Calculated properties

Q: What does DFT (r2SCAN) give for Sc2Ni2Cd3 in #65?
A: The bulk modulus is 78 GPa.

Q: What does DFT (r2SCAN) give for Na2Li2Mn2P2S in I4mm?
A: The bulk modulus is 45 GPa.

Q: What does DFT (r2SCAN) give for Ti3Ni2In3 in #189?
A: The bulk modulus is 123 GPa.

Task: estimate the DFT (PBEsol) result for TaHf2Cr4Mo in Pmmm.
Answer: bulk modulus 194 GPa

Task: estimate the DFT (r2SCAN) result for Pb2WO5 in #12.
Answer: bulk modulus 35 GPa

Task: estimate the r2SCAN+U result for Ni2Mo3O8 in #186.
Answer: bulk modulus 193 GPa

Q: What does DFT (r2SCAN) give for LiFeAs in P4/nmm?
A: The bulk modulus is 51 GPa.
As measured, LiFeAs (P4/nmm) has a bulk modulus of 57.3 GPa (powder, X-ray diffraction in a helium-loaded diamond anvil cell).

Task: estimate the DFT (r2SCAN) result for Pb3Th5O4 in #123.
Answer: bulk modulus 96 GPa

Q: What does DFT (r2SCAN) give for U2Pd2In in #127?
A: The bulk modulus is 91 GPa.

Task: estimate the DFT (r2SCAN) result for YbNiSn in Pnma.
Answer: bulk modulus 83 GPa

Task: estimate the DFT-LDA result for Ga2AlBN4 in #111.
Answer: bulk modulus 239 GPa

Task: estimate the DFT (PBEsol) result for Bi6NbO12 in #148.
Answer: bulk modulus 101 GPa

Q: What does DFT (r2SCAN) give for SrPd6Ge4 in #187?
A: The bulk modulus is 136 GPa.

Q: What does revPBE give for perovskite potassium nickel trifluoride in #221?
A: The bulk modulus is 64 GPa.
Experiment gives KNiF3 (Pm-3m) a bulk modulus of 85.1 GPa (adiabatic).

Task: estimate the DFT (r2SCAN) result for PdPt31S32 in #71.
Answer: bulk modulus 143 GPa

Task: estimate the r2SCAN+rVV10 result for SnGeS2 in #11.
Answer: bulk modulus 31 GPa